First-principles data

Q: What does DFT-r2SCAN give for spinel CuV2S4?
A: The average volume per atom is 17.1 Å³/atom.

Task: estimate the WC result for Ba2 O6 Ta1 Ti1 [Fm-3m, No. 225] (at 3 gigapascals).
Answer: average volume per atom 13.0 Å³/atom

Q: What does DFT-r2SCAN give for Ag5 Mg4 Pd1 [C2/m, No. 12]?
A: The average volume per atom is 17.4 Å³/atom.

Q: What does DFT-r2SCAN give for Y2CuAl3 [Cm]?
A: The average volume per atom is 20.3 Å³/atom.

Q: What does DFT-r2SCAN give for Ge2 Se1 Sn1 Te2 [P-3m1, No. 164]?
A: The average volume per atom is 26.8 Å³/atom.

Q: What does DFT-r2SCAN give for Cu1 Mn2 N1 Ni1 [P4/mmm, No. 123]?
A: The average volume per atom is 11.4 Å³/atom.

Task: estimate the DFT-HSE06 result for Hg1 K1 Rb1 Te1 [F-43m, No. 216].
Answer: average volume per atom 39.1 Å³/atom

Q: What does DFT-r2SCAN give for Ca1 P4 Ru6 [P-6m2, No. 187]?
A: The average volume per atom is 13.9 Å³/atom.

Task: estimate the DFT-HSE06 result for Ag4LiI5 [R-3m].
Answer: average volume per atom 28.8 Å³/atom

Q: What does r2SCAN+rVV10 give for Be1 Hg2 Se5 Zn2 [I-4m2, No. 119]?
A: The average volume per atom is 23.6 Å³/atom.

Q: What does DFT-r2SCAN give for Ca2Pt2Zn [C2/c]?
A: The average volume per atom is 21.1 Å³/atom.

Q: What does DFT-r2SCAN give for As3 Ga1 La2 Pd4 [P-4m2, No. 115]?
A: The average volume per atom is 19.5 Å³/atom.

Task: estimate the DFT-r2SCAN result for Mo3Hg [Pm-3n].
Answer: average volume per atom 16.4 Å³/atom

Q: What does DFT-r2SCAN give for Au1 Bi1 Zr6 [Pm-3, No. 200]?
A: The average volume per atom is 21.9 Å³/atom.

Task: estimate the DFT-r2SCAN result for B4 Be2 Ta3 [C2/m, No. 12].
Answer: average volume per atom 9.6 Å³/atom

Task: estimate the MACE-MPA-0 (machine-learned potential) result for rock-salt TiN [Fm-3m] (-2.4% biaxial strain in the (111) plane).
Answer: average volume per atom 9.2 Å³/atom
In the lab, unstrained TiN (Fm-3m) shows a volume of 9.51 Å³/atom (diffraction).

Task: estimate the DFT-r2SCAN result for Cu1 Pd8 [I4/mmm, No. 139].
Answer: average volume per atom 14.6 Å³/atom

Task: estimate the DFT-HSE06 result for chalcostibite CuSbS2 (biaxial ε∥ = -2.4%, (001) plane).
Answer: average volume per atom 20.5 Å³/atom
As measured, unstrained CuSbS2 (Pnma) has a volume of 20.69 Å³/atom (diffraction).

Task: estimate the DFT-r2SCAN result for Ba1 Ru1 Sn1 Tc2 Zr4 [P4/nmm, No. 129].
Answer: average volume per atom 22.8 Å³/atom

Task: estimate the r2SCAN+U result for Mg2 Mn1 O6 Te1 [R3, No. 146].
Answer: average volume per atom 11.0 Å³/atom

Q: What does MACE-MPA-0 (machine-learned potential) give for Al5As3Sb2 [R3m]?
A: The average volume per atom is 25.7 Å³/atom.

Task: estimate the DFT-r2SCAN result for Ca2Rh4Ga3Ge [P-4m2].
Answer: average volume per atom 18.1 Å³/atom

Task: estimate the DFT-r2SCAN result for Al1 Au2 Mg8 [Imm2, No. 44].
Answer: average volume per atom 19.8 Å³/atom

Task: estimate the TM result for Au5 Nb1 [Cmmm, No. 65] (-2.4% uniaxial strain parallel to [001]).
Answer: average volume per atom 17.2 Å³/atom

Task: estimate the DFT-HSE06 result for Hf1 N4 Nb1 Zr2 [P3m1, No. 156].
Answer: average volume per atom 11.4 Å³/atom

Task: estimate the SevenNet-0 (machine-learned potential) result for Sr2Sc3InO8 [Cm].
Answer: average volume per atom 13.2 Å³/atom

Q: What does DFT-r2SCAN give for Co4 Fe3 Si1 [I4/mmm, No. 139]?
A: The average volume per atom is 11.2 Å³/atom.

Q: What does SevenNet-l3i5 (machine-learned potential) give for Cd2 Mg1 S2 Te1 [P3m1, No. 156] (biaxial ε∥ = +1.5%, (0001) plane)?
A: The average volume per atom is 28.8 Å³/atom.

Task: estimate the DFT-r2SCAN result for Bi1 Rh2 Sb1 Zr2 [P-4m2, No. 115].
Answer: average volume per atom 21.3 Å³/atom

Q: What does DFT-r2SCAN give for Fe3 Zn4 [P6_3/m, No. 176]?
A: The average volume per atom is 12.8 Å³/atom.

Task: estimate the DFT-PBEsol result for C1 Fe1 Th1 [P4_2/mmc, No. 131].
Answer: average volume per atom 16.4 Å³/atom

Q: What does DFT-r2SCAN give for Ba1 La1 O3 Os1 Sc1 Si1 [P4/nmm, No. 129]?
A: The average volume per atom is 16.7 Å³/atom.